NbSnS3Se in P3m1 by PBEsol+DMFT → electronic heat capacity coefficient γ 7.362 mJ/(mol K²)
CuAl2-type dimolybdenum boride (Mo2B) by PBEsol+DMFT → electronic heat capacity coefficient γ 6.246 mJ/(mol K²) [experimental value: Sommerfeld coefficient 8.52 mJ/(mol K²)]
antiperovskite Ni3InN by PBEsol+DMFT → electronic heat capacity coefficient γ 3.930 mJ/(mol K²)
Y4CdPdAg2 in P4/mmm, 1 + 1 superlattice by PBEsol+DMFT (remark: doubtful: the k-mesh, or the interpolation on it, may be too coarse) → electronic heat capacity coefficient γ 10.592 mJ/(mol K²)
IrCo6Pt in P-6m2 by PBEsol+DMFT → electronic heat capacity coefficient γ 107.20 mJ/(mol K²)
Nb2Co3Al in Cmmm by PBEsol+DMFT → electronic heat capacity coefficient γ 21.072 mJ/(mol K²)
Rh2CoSe6 in C2/m, (110) surface, 3.6 Å film by PBEsol+DMFT → electronic heat capacity coefficient γ 16.218 mJ/(mol K²)
Sc3PdGa2 in P4/mmm by PBEsol+DMFT → electronic heat capacity coefficient γ 5.916 mJ/(mol K²)
Ni6BSn2 (111) in Fm-3m, 13.0 Å thick film by PBEsol+DMFT → electronic heat capacity coefficient γ 18.549 mJ/(mol K²)
Nb4GaTe8 in F-43m by PBEsol+DMFT → electronic heat capacity coefficient γ 27.98 mJ/(mol K²)
HfTaNi4Si4 in Cmmm by PBEsol+DMFT → electronic heat capacity coefficient γ 11.13 mJ/(mol K²)
Mn3Cu in Pm-3m by PBEsol+DMFT → electronic heat capacity coefficient γ 49.16 mJ/(mol K²)
NiGe2P3 in Cm, lattice fixed to that of NiSi2P3 by PBEsol+DMFT → electronic heat capacity coefficient γ 4.518 mJ/(mol K²)
VRhSb in F-43m, at 7.5 GPa by PBEsol+DMFT → electronic heat capacity coefficient γ 25.131 mJ/(mol K²)
NiCu2 in C2/m, at 16 GPa by PBEsol+DMFT → electronic heat capacity coefficient γ 5.592 mJ/(mol K²)
ZrNi2P2 in P-3m1 by PBEsol+DMFT → electronic heat capacity coefficient γ 12.625 mJ/(mol K²)
LiRh2Ge in Fm-3m, lattice fixed to that of LiCu2Ge by PBEsol+DMFT → electronic heat capacity coefficient γ 2.656 mJ/(mol K²)
TaV2WTe8 in Imm2 by PBEsol+DMFT → electronic heat capacity coefficient γ 42.17 mJ/(mol K²)
Ru2Co4Ag in R3m by PBEsol+DMFT → electronic heat capacity coefficient γ 66.521 mJ/(mol K²)
SrRu2S4O2 in C2 by PBEsol+DMFT → electronic heat capacity coefficient γ 7.848 mJ/(mol K²)
MnP-type nickel monosilicide (NiSi) in Pnma by PBEsol+DMFT → electronic heat capacity coefficient γ 1.180 mJ/(mol K²) [experimental value: Sommerfeld coefficient 1.73 mJ/(mol K²)]
CoCu2Al4 (11-20) in R-3m, 4.1 Å thick film by PBEsol+DMFT → electronic heat capacity coefficient γ 43.806 mJ/(mol K²)
NbRh in Cmmm by PBEsol+DMFT → electronic heat capacity coefficient γ 5.142 mJ/(mol K²)
Nb6CoRh in Pm-3 by PBEsol+DMFT → electronic heat capacity coefficient γ 19.448 mJ/(mol K²)
Nb2Mo3 in R-3m, at 6 GPa by PBEsol+DMFT → electronic heat capacity coefficient γ 7.150 mJ/(mol K²) [experimental value: Nb0.4Mo0.6 (alloy, bcc, Im-3m) at ambient pressure: Sommerfeld coefficient 1.62 mJ/(mol K²)]
CoAu2In in Pmmm by PBEsol+DMFT → electronic heat capacity coefficient γ 14.540 mJ/(mol K²)
ZrTaMo2 in Fm-3m, lattice fixed to that of ZrTaNb2 by PBEsol+DMFT → electronic heat capacity coefficient γ 14.108 mJ/(mol K²)
gamma-CuTi-type TiAg by PBEsol+DMFT → electronic heat capacity coefficient γ 1.850 mJ/(mol K²)
Zr2MoAu in P4/mmm by PBEsol+DMFT → electronic heat capacity coefficient γ 8.052 mJ/(mol K²)
MgTi2O4 in Fd-3m, +2.4% uniaxial strain along [111], other dimensions held by PBEsol+DMFT → electronic heat capacity coefficient γ 27.496 mJ/(mol K²)
WVCSi in Pmm2 by PBEsol+DMFT → electronic heat capacity coefficient γ 5.744 mJ/(mol K²)
CoIr7 in Fm-3m by PBEsol+DMFT → electronic heat capacity coefficient γ 35.672 mJ/(mol K²)